Within r²SCAN+rVV10, a neutral Mn vacancy in a sheet of Mg2MnI6 (36-atom cell) is found to have a net spin moment of the cell of 13 μB and a largest spin moment on one atom of 4.485 μB.
Within HSE06 with spin–orbit coupling, electron carriers in ilmenite-type LiAsO<sub>3</sub> is found to have a Seebeck coefficient at 600 K (doping 1e+18 per cm³) of -506 μV/K, a Seebeck coefficient at 600 K (doping 1e+19 per cm³) of -310 μV/K and a Seebeck coefficient at 600 K (doping 1e+20 per cm³) of -134 μV/K.
Within r²SCAN, Ti5PdPt4 (P4/mmm) is found to have an electrons per atom (filled shells, Ti 3d) of 2.8, a band centre from the Fermi level (filled shells, Ti 3d) of -2.09 eV, an electrons per atom (filled shells, Pd 4d) of 9.2, a band centre from the Fermi level (filled shells, Pd 4d) of -3.79 eV, an electrons per atom (filled shells, Pt 5d) of 8.9 and a band centre from the Fermi level (filled shells, Pt 5d) of -4.21 eV.
Within GGA-PBEsol, MoRh2 (Cmcm) (remark: without LO-TO splitting) is found to have a top optical phonon of 248 cm⁻¹.
GdCuO2 (R-3m) (at 600 K) was studied in r²SCAN, where its frequency below which heat is carried in 100 nm grains (50%) equals 58 cm-1 and its frequency below which heat is carried in 100 nm grains (90%) equals 153 cm-1.
Within r²SCAN, Re<sub>2</sub>CdBa<sub>4</sub>O<sub>12</sub> (R3m) is found to have a nearest neighbours (Re–O) of 1.81 Å, a nearest neighbours (Cd–O) of 2.17 Å and a nearest neighbours (Ba–O) of 2.72 Å.
Within PBEsol+DMFT, BaAgNiF6 (C2) is found to have a largest lasting moment of a d shell in the paramagnet of 1.877 μB and a largest instantaneous moment of a d shell of 1.907 μB.
Ca<sub>5</sub>As<sub>3</sub>H (P6<sub>3</sub>/mcm) was studied in r²SCAN, where its electron mass (in the ab plane) equals 2.1 m_e and its electron mass (along c) equals 0.66 m_e.
Fm-3m KF(100) on Pm-3m LaAlO3(100) was studied in r²SCAN+rVV10 with HSE06 band edges, where its valence offset (film less substrate) equals -3.78 eV and its conduction offset (film less substrate) equals -0.253 eV.
Sr4MnF10 (I4/m) was studied in r²SCAN+U, where its mean on site force constant (Sr) equals 144 N/m, its mean on site force constant (Mn) equals 80 N/m and its mean on site force constant (F) equals 77 N/m.
MnMg<sub>2</sub>Br<sub>6</sub> (P-31m) was studied in r²SCAN+U+rVV10, where its net moment equals 0.0 μB per atom.
Within r²SCAN, CrV2Te4 (C2/m) is found to have a nearest neighbours (V–Te) of 2.71 Å and a nearest neighbours (Cr–Te) of 2.77 Å.
Within r²SCAN+rVV10, BiSn (Fmmm) is found to have a colour CIELAB (L*) of 89, a colour CIELAB (a*) of 4, a colour CIELAB (b*) of 1 and a colour CIELAB (C*) of 4.
rock-salt PbSe (Fm-3m) was studied in r²SCAN with spin–orbit coupling (remark: The undoped crystal's own electrons and holes change the coefficient by 10 μV/K or more up to 10¹⁸ per cm³ at 300 K, up to 10¹⁹ at 600 K and up to 10²⁰ at 900 K, and the second set's often at heavier doping and lower temperature too. Those values hang on the gap, and on giving electrons and holes the same relaxation time. r2SCAN usually makes a gap too narrow. HSE06 gives these bands a gap of 0.14 eV), where its undoped conductivity over relaxation time (300 K) equals 0.31 ×10¹⁸ per Ω m s, its undoped conductivity over relaxation time (600 K) equals 1.4 ×10¹⁸ per Ω m s and its undoped conductivity over relaxation time (900 K) equals 3.7 ×10¹⁸ per Ω m s.
Within PET-OMAD-S (machine-learned potential), CdGeO<sub>3</sub> (R-3c) (10 GPa) is found to have a volume of 10 Å³ per atom. Measurements on CdGeO3 (C2/c) at ambient pressure find a volume of 13.41 Å³/atom (diffraction).
Within r²SCAN, Zn<sub>4</sub>Cu<sub>2</sub>La (I4/mmm) is found to have an absorption of a small sphere in water (400 to 700 nm) of 13 μm²/μm³ and an absorption of a small sphere in water (700 to 1350 nm) of 4.3 μm²/μm³.